According to r2SCAN+rVV10, tetragonal Ta3B2 (100) on a tetragonal InGaAs2 (100) [zincblende (110)] substrate (remark: this method failed a lab check: work of separation) has a work of separation of 2.57 J m⁻².

According to r2SCAN meta-GGA, TmPt2 [#227] has a ⟨V_Bader⟩(Tm) of 14.8 Å^3 and a ⟨V_Bader⟩(Pt) of 19.9 Å^3.

According to r2SCAN+rVV10, Pnma LaBO3(101) on P42/nmc HfO2(001) has a work of separation of 1.59 J m⁻², a minimum atom–atom distance between film and substrate of 1.54 Å and an interface dipole of -1.54 eV.

As measured, FeSe2 (Pnnm) at ambient pressure has a volume of 16.52 Å³/atom (198 K, diffraction). At the TM level, ferroselite (FeSe2) (P = 4 GPa) shows a mean atomic volume of 15.6 Å³/atom.

According to r2SCAN meta-GGA, Sc4CoPd [#15] has a scandium 3d density of states at the Fermi energy per eV per scandium atom of 0.84, a cobalt 3d density of states at the Fermi energy per eV per cobalt atom of 0.26 and a palladium 4d density of states at the Fermi energy per eV per palladium atom of 0.14.

According to GGA-PBEsol, InCu5 [#164] has a formation energy of 0.20 eV/atom.

At the r2SCAN meta-GGA level, Co4AlIn2Ge [#47] shows a formation energy of 0.05 eV/atom.

According to HISS, Ir substituting for Nb in monoclinic AlNbO4 [C2/m] (16.7% Ir) has a calculated largest energy gap near the Fermi level of 3.065 eV, a calculated E_gap (HOMO-LUMO) of 3.065 eV and a net magnetic moment of the simulation cell (spin only) of 2 Bohr magnetons.

According to r2SCAN + spin-orbit coupling, holes in Cu2CdGeSe4 [Pc] (remark: The undoped crystal's own electrons and holes change the coefficient by 10 μV/K or more up to 10¹⁸ per cm³ at 300 K, up to 10¹⁹ at 600 K and up to 10²⁰ at 900 K, and the second set's often at heavier doping and lower temperature too. Those values, of which some even have their sign reversed, hang on the gap, and on giving electrons and holes the same relaxation time. r2SCAN usually makes a gap too narrow. HSE06 gives these bands a gap of 0.85 eV) has a Seebeck coefficient α for a doping density of 1e+18/cm³ at 900 K of -117 μV/K, a Seebeck coefficient α for a doping density of 1e+19/cm³ at 900 K of -43 μV/K, a Seebeck coefficient α for a doping density of 1e+20/cm³ at 900 K of 259 μV/K and a Seebeck coefficient α for a doping density of 1e+21/cm³ at 900 K of 134 μV/K.

At the r2SCAN+rVV10 level, amorphous Ta62La38 oxide (remark: a learned potential made the glass) shows a specific heat capacity in the harmonic approximation at 100 K of 0.139 kJ/(kg K), a specific heat capacity in the harmonic approximation at 150 K of 0.198 kJ/(kg K), a specific heat capacity in the harmonic approximation at 200 K of 0.242 kJ/(kg K), a specific heat capacity in the harmonic approximation at 250 K of 0.276 kJ/(kg K), a specific heat capacity in the harmonic approximation at 300 K of 0.300 kJ/(kg K) and a specific heat capacity in the harmonic approximation at 400 K of 0.332 kJ/(kg K).

At the r2SCAN+U+rVV10 level, Bi2NiMn2O8 [#12] shows a shear elastic modulus of 43 GPa and an elastic modulus (E) of 117 GPa.

According to r2SCAN meta-GGA, Sr2ScZrO6 [#12] has a Curie transition temperature of 130 K, a T_MFA of 168 K, a Curie–Weiss temperature of 168 K and a spin-wave bandwidth of 778 meV.

At the r2SCAN+rVV10 with HSE06 band edges level, the trigonal Te (10-10)/orthorhombic Zn2SnO4 (010) [spinel (110)] heterojunction shows a valence-band edge of Te above that of Zn2SnO4 of 2.29 eV and a conduction-band edge of Te above that of Zn2SnO4 of -0.110 eV.

According to DFT-LDA, MgMoRuIr [#216] (remark: without LO-TO splitting) has a top zone-centre optical mode of 346 cm⁻¹.

According to r2SCAN meta-GGA, the (111) surface of Ce3Tl5 [Cmcm] (ending in Tl over Tl and Ce) has a workfunction of 3.69 eV.

At the r2SCAN meta-GGA level, the (121) surface of ScZr2Ni4Si4 [Immm] (ending in Ni over Si) shows a directionally averaged tensile surface stress of 1.2 N/m.

At the r2SCAN+rVV10 level, chalcopyrite CuAlTe2 (001) on a cubic InAs (100) substrate, lattice match 2 shows a d_min across the interface of 2.36 Å.

According to r2SCAN+U, Sr3LaMn2W2O12 [#1] has a ∂Eg/∂p of -15.5 meV/GPa, a calculated change in band gap per unit volumetric strain of 2.20 eV, a calculated dE_g^dir/d ln V of 2.10 eV, a d ln M/d ln V of 0.16 and an incompressibility K of 142 GPa.

At the r2SCAN meta-GGA level, NaCu2NbS4 [Ama2] shows a formation energy of -0.89 eV/atom.

According to r2SCAN meta-GGA, Rb2W2O3(O2)4·3H2O [P-1] has a B0 of 24 GPa.

According to r2SCAN meta-GGA, CaCu2GeSe4 [#121] has an electron band mass of 0.20 mₑ.

At the r2SCAN meta-GGA level, YNi4Pd [#216] shows a formation energy of -0.31 eV/atom.

According to r2SCAN+rVV10 shifted to the HSE06 gap, CaLaCuSe3 [#63] has a calculated E_onset − Eg of 0.53 eV, a lowest photon energy with direct absorption coefficient α_dir ≥ 10 μm⁻¹ of 3.40 eV, a linear absorption coefficient (direct transitions, 589 nm) of 0.00 per μm and an ideal solar conversion efficiency of a 0.5 micron thick PV cell without phonon-assisted absorption of 10.9 %.

According to MEAM (force field), CrFe3 [#166] has a stiffness matrix element C44 of 74.66 GPa, a Poisson's ratio from the Hill-averaged bulk and shear moduli of 0.298, a longitudinal acoustic velocity (polycrystalline average) of 6.197 km/s, an aggregate shear-wave velocity VS of 3.326 km/s and a ΘD (elastic) of 485.9 K.

According to r2SCAN+rVV10 with HSE06 band edges, N substituting for O in TmOI [#129] (remark: further charges may be stable; 4f levels left out) has a (0/-) CTL above the VBM of 0.82 eV and a (0/-) CTL below the CBM of 3.45 eV.

According to HSE06 hybrid DFT, diffusion of interstitial Zn in bixbyite In2O3 (doubly positive) has a migration barrier for 3D diffusion of 0.42 eV.

According to r2SCAN meta-GGA, Y2SeS [#160] has a R(450 nm) of 24 %, a R(550 nm) of 57 %, a R(633 nm) of 66 % and a R(650 nm) of 65 %.

According to a dielectric-dependent hybrid + spin-orbit coupling, β-AlIn0.25Ga0.75O3/β-Ga2O3 on β-Ga2O3(001) (remark: this method failed a lab check: barrier for holes) has a valence-band edge of β-AlIn0.25Ga0.75O3 above that of β-Ga2O3 of -0.138 eV.

At the r2SCAN meta-GGA level, BaNiGa [#198] shows a volume-normalised absorption cross-section of a small spherical particle in water over 400–700 nm of 21 μm²/μm³ and a volume-normalised absorption cross-section of a small spherical particle in water over 700–1350 nm of 5.5 μm²/μm³.

At the r2SCAN meta-GGA level, BaSrPb2O6 [#31] shows a B0 of 119 GPa.

At the r2SCAN meta-GGA level, Cu5SiSb [#123] (remark: metallic, and in good metals electrons carry most of the heat) shows a K/G of 2.76, a longitudinal acoustic velocity of 4.84 km/s, a sound velocity vT (shear mode) of 2.39 km/s, a Debye sound velocity vD of 2.68 km/s, a Debye temperature of 331 K and a minimum phonon thermal conductivity of 0.92 W/m-K.

According to HSE06 hybrid DFT, Ge substituting for vanadium in α-Zn3V2O8 (substituted fraction x = 1/4) (remark: doubtful: it includes the strain energy of another functional's geometry) has a substitutional energy of 5.54 eV.